First-principles data

Calculations on tetragonal C2Y with PBEsol with the coupling to phonons yield an electronic specific heat coefficient γ of 2.74 mJ/(mol K²). In the lab, it shows a Sommerfeld coefficient of 2.79 mJ/(mol K²) (by heat capacity).
With PET-OMAD-S (machine-learned potential), we obtain for CaPd2Ge2 in I4/mmm a lowest q = 0 optical phonon frequency ν_opt (minus sign if imaginary) of 84.62 cm⁻¹, a directionally averaged linear coefficient of thermal expansion (CTE) at room temperature of 16.56 ppm/K, a Grüneisen coefficient at a temperature of 300 K of 2.091, a Cp at room temperature of 122.90 J/(mol K) and a third-law entropy at 298.15 K of 188.00 J/(mol K). When it is measured, the heat capacity is 123 J/(mol K) (ThCr2Si2-type tetragonal, single crystal, 300 K, relaxation calorimetry).
With DFT-PBEsol, we obtain for AlAsIn2Sb2 in I-4m2 a lowest q = 0 optical phonon frequency ν_opt (minus sign if imaginary) of 45.08 cm⁻¹, a directionally averaged linear coefficient of thermal expansion (CTE) at room temperature of 4.766 ppm/K, a Grüneisen coefficient at a temperature of 300 K of 0.560, a Cp at room temperature of 142.02 J/(mol K) and a third-law entropy at 298.15 K of 234.48 J/(mol K).
Calculations on Li2CrO3 in Fddd with a learned potential, quasi-harmonic to first order, at constant pressure, on a structure that the potential relaxed and DFT didn't yield a constant-pressure heat capacity at room temperature from a machine-learning potential of 112.2 J/(mol K).
With DFT-PBEsol, we obtain for rock-salt CsF (at 3 GPa) a Cp at room temperature of 49.18 J/(mol K) and a third-law entropy at 298.15 K of 85.60 J/(mol K). Experiment gives CsF (Fm-3m) at ambient pressure a heat capacity of 51.97 J/(mol K) (298 K) and a standard entropy of 92.8 J/(mol K) (298 K).
Calculations on CaMgIn6 in Fm-3m with PBEsol, harmonic, at constant volume yield a harmonic Cv(298 K) from PBEsol of 195.2 J/(mol K).
With DFT-PBEsol, we obtain for monteponite (CdO) (at 4 GPa) a directionally averaged linear coefficient of thermal expansion (CTE) at room temperature of 10.42 ppm/K, a Grüneisen coefficient at a temperature of 300 K of 1.794, a Cp at room temperature of 44.96 J/(mol K) and a third-law entropy at 298.15 K of 55.16 J/(mol K). Measurements on CdO (Fm-3m) at ambient pressure find a heat capacity of 42.97 J/(mol K) (298 K). Measurements on CdO (NaCl type, Fm-3m) find a linear thermal expansion coefficient of 13.2 10⁻⁶/K (mean coefficient on heating, labelled alpha-1000). Measurements on CdO (monteponite, Fm-3m) at ambient pressure find a standard entropy of 54.8 J/(mol K) (298.15 K).
With DFT-PBEsol, we obtain for L12 Au3Pd in Pm-3m a directionally averaged linear coefficient of thermal expansion (CTE) at room temperature of 12.75 ppm/K, a Grüneisen coefficient at a temperature of 300 K of 2.778, a Cp at room temperature of 101.40 J/(mol K) and a third-law entropy at 298.15 K of 174.00 J/(mol K).
Calculations on half-Heusler MgNiBi in F-43m with DFT-PBEsol yield a lowest q = 0 optical phonon frequency ν_opt (minus sign if imaginary) of 157.2 cm⁻¹, a directionally averaged linear coefficient of thermal expansion (CTE) at room temperature of 14.93 ppm/K, a Grüneisen coefficient at a temperature of 300 K of 1.688, a Cp at room temperature of 73.65 J/(mol K) and a third-law entropy at 298.15 K of 108.15 J/(mol K).
Calculations on Co2Si2Zr in I4/mmm (at 5 GPa) with PET-OMAD-S (machine-learned potential) yield a lowest q = 0 optical phonon frequency ν_opt (minus sign if imaginary) of 180.9 cm⁻¹, a directionally averaged linear coefficient of thermal expansion (CTE) at room temperature of 7.629 ppm/K, a Grüneisen coefficient at a temperature of 300 K of 1.735, a Cp at room temperature of 105.90 J/(mol K) and a third-law entropy at 298.15 K of 109.10 J/(mol K).
Calculations on antifluorite Ca2Ge with DFT-PBEsol yield a lowest q = 0 optical phonon frequency ν_opt (minus sign if imaginary) of 159.9 cm⁻¹, a directionally averaged linear coefficient of thermal expansion (CTE) at room temperature of 14.59 ppm/K, a Grüneisen coefficient at a temperature of 300 K of 1.243, a Cp at room temperature of 72.87 J/(mol K) and a third-law entropy at 298.15 K of 108.00 J/(mol K).
With a learned potential, quasi-harmonic to first order, at constant pressure, on a structure that the potential relaxed and DFT didn't, we obtain for CsCuLa2Se4 in Cmcm a constant-pressure heat capacity at room temperature from a machine-learning potential of 197.6 J/(mol K).
Calculations on AuCsK3Sb in Cmcm (element: Cs) with a learned potential, harmonic, on a structure that the potential relaxed and DFT didn't yield a first phononic band gap edge ratio from a machine-learned interatomic potential (upper/lower, 1 when there is no gap) of 1, a zero-point energy from a machine-learned potential of 14.1 meV atom⁻¹, a vibrational contribution to the entropy at T = 298 K (ML potential) of 323.4 J/(mol K), a centroid of the Cs partial VDOS from a machine-learned force field (MLFF) of 50 cm⁻¹ and a √⟨u²⟩ per Cartesian direction for Cs at T = 298 K (machine-learned force field) of 0.190 Å.
With DFT-PBEsol, we obtain for D022-Ga3Ti in I4/mmm a third-law entropy at 298.15 K of 129.20 J/(mol K).
Calculations on antifluorite Li2Te in Fm-3m with r²SCAN, harmonic yield a DFT (r2SCAN) vibrational entropy at T = 298 K of 89.4 J/(mol K), a lowest wavenumber of the cell-doubling phonons calculated with r2SCAN (negative if imaginary) of 57 cm⁻¹, a r2SCAN wavenumber of the highest optical mode at Γ excluding the non-analytical term of 300 cm⁻¹, a first moment of the normalized r2SCAN phonon density of states of 214 cm⁻¹, a r2SCAN zero-point vibrational energy of 39.7 meV atom⁻¹ and a r²SCAN minimum phonon frequency (negative if imaginary, otherwise set to 0) of 0 cm⁻¹.
With PET-MAD, harmonic, on a structure that the potential relaxed and DFT didn't, we obtain for Cl2Pb in Fm-3m a first phononic band gap edge ratio from a machine-learned interatomic potential (upper/lower, 1 when there is no gap) of 1, a zero-point energy from a machine-learned potential of 19.6 meV atom⁻¹ and a vibrational contribution to the entropy at T = 298 K (ML potential) of 139.2 J/(mol K). Experimentally, Cl2Pb (orthorhombic, Pnma) has a standard entropy of 136 J/(mol K) (298 K).
Calculations on Ag3AsS4 in I-42m (element: Ag) with PET-MAD, harmonic, at constant volume, on a structure that the potential relaxed and DFT didn't yield a harmonic heat capacity at 298 K by a learned potential of 185.6 J/(mol K).
Calculations on BaGe2Ni2 in C2/m with PBEsol, quasi-harmonic to first order, at constant pressure yield a heat capacity at constant pressure at 300 K by PBEsol of 121.0 J/(mol K).
With PET-OMAD, anharmonic (SCPH), at 300 K (on a structure that the potential relaxed and DFT didn't), we obtain for GePb2SnTe4 in R-3m (temperature: 300) a V(300 K) from SCPH with an ML potential of 31.38 Å^3/atom and a lattice vibrational entropy at room temperature (SCPH, ML force field) of 412.8 J/(mol K).
Calculations on zircon-type AsO4Y in I41/amd with DFT-PBEsol yield a directionally averaged linear coefficient of thermal expansion (CTE) at room temperature of 3.957 ppm/K, a Grüneisen coefficient at a temperature of 300 K of 0.672, a Cp at room temperature of 111.66 J/(mol K) and a third-law entropy at 298.15 K of 114.72 J/(mol K). Experiment gives AsO4Y (I41/amd) a heat capacity of 120.75 J/(mol K) (single crystal, 298.15 K).
Calculations on B2 GaRu with DFT-PBEsol yield a directionally averaged linear coefficient of thermal expansion (CTE) at room temperature of 10.42 ppm/K, a Grüneisen coefficient at a temperature of 300 K of 2.383, a Cp at room temperature of 49.24 J/(mol K) and a third-law entropy at 298.15 K of 65.94 J/(mol K).
With PET-OMAD-S (machine-learned potential), we obtain for Ag2GeLi in Fm-3m a lowest q = 0 optical phonon frequency ν_opt (minus sign if imaginary) of 90.43 cm⁻¹, a directionally averaged linear coefficient of thermal expansion (CTE) at room temperature of 25.71 ppm/K, a Grüneisen coefficient at a temperature of 300 K of 2.392, a Cp at room temperature of 98.80 J/(mol K) and a third-law entropy at 298.15 K of 158.64 J/(mol K).
With PET-MAD, anharmonic (SCPH), on a structure that the potential relaxed and DFT didn't, we obtain for CdHgK2Sb2 in P-4m2 (temperature: 600) a MLIP-based SCPH lattice vibrational free energy at 600 K of -261.1 meV atom⁻¹, a lattice vibrational entropy at T = 600 K (SCPH, ML force field) of 401.4 J/(mol K), a dynamical stabilization temperature (SCPH, machine-learned potential) of 0.0 K and a degree of anharmonicity σ at 600 K from SCPH with a machine-learning interatomic potential, neglecting zero-point vibrations of 0.51.
Calculations on RaS3Ti in Cmc21 with PBEsol, harmonic yield an edge ratio ν_high/ν_low of the lowest-frequency vibrational band gap calculated with PBEsol (1 if no gap opens) of 1, a PBEsol zero-point energy of 34.3 meV atom⁻¹, a PBEsol vibrational entropy S_vib at 298 K of 174.0 J/(mol K) and a harmonic Cv(298 K) from PBEsol of 114.5 J/(mol K).
Calculations on BH4Li in P42/mnm with a learned potential, harmonic, at constant volume, on a structure that the potential relaxed and DFT didn't yield a harmonic heat capacity at 298 K by a learned potential of 65.4 J/(mol K). Measurements on BH4Li (Pnma) find a heat capacity of 82.6 J/(mol K) (298 K).
Calculations on LaRh2Si2 in I4/mmm with PET-OMAD-S (machine-learned potential) yield a lowest q = 0 optical phonon frequency ν_opt (minus sign if imaginary) of 118.0 cm⁻¹, a directionally averaged linear coefficient of thermal expansion (CTE) at room temperature of 4.933 ppm/K, a Grüneisen coefficient at a temperature of 300 K of 0.871, a Cp at room temperature of 113.60 J/(mol K) and a third-law entropy at 298.15 K of 145.55 J/(mol K).
With a learned potential, harmonic, at constant volume, on a structure that the potential relaxed and DFT didn't, we obtain for pyrochlore Ge2O7Y2 a harmonic heat capacity at 298 K by a learned potential of 199 J/(mol K).
With PBEsol, quasi-harmonic to first order, at constant pressure, we obtain for C4HfNb4Sn in R-3m a heat capacity at constant pressure at 300 K by PBEsol of 196 J/(mol K).
Calculations on O5TaV in Cmcm with PBEsol, harmonic, at constant volume yield a harmonic Cv(298 K) from PBEsol of 130.2 J/(mol K).
Calculations on zinc-blende InP in F-43m with PET-OMAD-S (machine-learned potential) yield a directionally averaged linear coefficient of thermal expansion (CTE) at room temperature of 3.995 ppm/K, a Grüneisen coefficient at a temperature of 300 K of 0.518, a Cp at room temperature of 45.26 J/(mol K) and a third-law entropy at 298.15 K of 64.14 J/(mol K). Measurements on InP (F-43m) find a linear thermal expansion coefficient of 4.6 10⁻⁶/K (sphalerite, 300 K), a Grüneisen parameter of 0.6 (high-temperature value, thermal expansion), a heat capacity of 45.4 J/(mol K) (cubic, 300 K) and a standard entropy of 59.8 J/(mol K) (298 K).
Calculations on Heusler ScPd2Al in Fm-3m with DFT-PBEsol yield a lowest q = 0 optical phonon frequency ν_opt (minus sign if imaginary) of 101.1 cm⁻¹, a directionally averaged linear coefficient of thermal expansion (CTE) at room temperature of 13.15 ppm/K, a Grüneisen coefficient at a temperature of 300 K of 2.284, a Cp at room temperature of 97.68 J/(mol K) and a third-law entropy at 298.15 K of 140.08 J/(mol K).
With DFT-PBEsol, we obtain for ZrTaCN in P4/mmm a lowest q = 0 optical phonon frequency ν_opt (minus sign if imaginary) of 176.7 cm⁻¹, a directionally averaged linear coefficient of thermal expansion (CTE) at room temperature of 5.897 ppm/K, an in-plane (⊥ c) coefficient of linear thermal expansion at room temperature of 5.476 ppm/K, a c-axis coefficient of thermal expansion (CTE) at room temperature of 6.739 ppm/K, a Grüneisen coefficient at a temperature of 300 K of 1.909 and a Cp at room temperature of 77.64 J/(mol K).